First-principles data

Q: What does PET-MAD-S 1.6 (machine-learned potential) give for BeZnS2 [R3m] (+1% uniaxial strain along [0001])?
A: The volume is 17 Å³ per atom.

Q: What does r²SCAN give for MgGeF6 [R-3] (remark: without LO-TO splitting)?
A: The highest zone-center phonon frequency is 673 cm⁻¹.

Task: estimate the G0W0 with the Wannier-Mott model (from r²SCAN) result for Al3AsP2 [Cmc2_1].
Answer: energy of the lowest direct exciton by G0W0 and the Bethe-Salpeter equation 3.18 eV

Task: estimate the HSE result for TlAlF4 [Cmcm].
Answer: electronic permittivity 2.47, lowest optical vibration at Γ 32 cm⁻¹ and highest vibration at Γ, with the longitudinal shift 756 cm⁻¹

Q: What does r²SCAN give for NaRh4SbAs2 [P4/mmm]?
A: The density is 8.28 g/cm³, the cohesive energy is 4.43 eV/atom and the states at Fermi level is 0.23 per eV per atom.

Task: estimate the G0W0 with spin-orbit coupling result for KBiS2 [P2_1/c].
Answer: calculated band gap 2.0 eV
Experiment gives KBiS2 (R-3m) a band gap of 1.55 eV (powder, diffuse reflectance).

Q: What does PET-OMAD-S (machine-learned potential) give for Cd2ZnTe3 [I-4m2]?
A: The bulk modulus is 43 GPa.

Task: estimate the PBEsol, harmonic result for Ti2MoGe2 [P4/mbm] (element: Ge).
Answer: root-mean-square displacement of Ge along one axis at 298 K by PBEsol 0.061 Å

Q: What does PET-OMAD-S (machine-learned potential) give for VTaNb2C4 [I-4m2]?
A: The lowest optical phonon at the zone centre (negative if imaginary) is 31.25 cm⁻¹.

Task: estimate the MEAM (force field) result for fcc Al (uniaxial strain ∥ [110]: +0.5%).
Answer: volume 17 Å³ per atom
Measurements on unstrained Al (Fm-3m) find a volume of 16.41 Å³/atom (diffraction).

Q: What does GGA-PBEsol give for SiC [P3m1]?
A: The volume is 11 Å³ per atom.
In the lab, SiC (R3m) shows a volume of 10.33 Å³/atom (diffraction).

Task: estimate the r²SCAN result for La4PSe3 [Pm-3m].
Answer: resistivity at 300 K 20 μΩ cm

Q: What does GGA-PBEsol give for calcite-type CdCO3?
A: The elastic Debye temperature is 393.3 K.

Q: What does r²SCAN give for ScRh6Ir [Fm-3m]?
A: The formation energy is -0.4 eV per atom.

Task: estimate the r²SCAN result for Ba2SnTcO6 [Fm-3m].
Answer: formation energy -2.4 eV per atom

Task: estimate the HSE result for ZnF2 [I4_1/amd].
Answer: calculated band gap 6.2 eV
Experimentally, ZnF2 (P42/mnm) has a band gap of 7.0 eV.

Q: What does r²SCAN+rVV10 give for Au3InPb [P-3m1]?
A: The density is 13.54 g/cm³, the cohesive energy is 3.53 eV/atom and the states at Fermi level is 0.319 per eV per atom.

Task: estimate the GGA-PBEsol result for rock-salt ScS [Fm-3m] (+2.4% [001] uniaxial strain, lateral dimensions fixed) (remark: doubtful).
Answer: resistivity at 300 K 39 μΩ cm
Experimentally, unstrained ScS (Fm-3m) has a resistivity of 20 μΩ cm (300 K).

Q: What does GGA-PBEsol give for Rb2PtS2 [Immm]?
A: The lowest optical phonon at the zone centre (negative if imaginary) is 59.63 cm⁻¹, the mean lattice thermal conductivity at 300 K is 3.244 W/(m K) and the mean lattice thermal conductivity at 300 K with a single isotope of each element is 3.268 W/(m K).

Q: What does r²SCAN give for K2Mg2Si2O7 [P-31m]?
A: The formation energy is -2.8 eV per atom.

Task: estimate the HSE result for Cs2SeCl6 [Fm-3m].
Answer: calculated band gap 3.4 eV

Task: estimate the DFT-LDA result for AlB2N2P [I-4m2].
Answer: calculated smallest direct gap 1.321 eV

Q: What does r²SCAN give for TlIn5S8 [C2/m]?
A: The density is 5.14 g/cm³, the energy above competing phases is 8 meV/atom and the cohesive energy is 3.44 eV/atom.

Task: estimate the GGA-PBEsol result for MoPt2-type VPt2.
Answer: transverse speed of sound in a polycrystal 2.789 km/s and elastic Debye temperature 383.3 K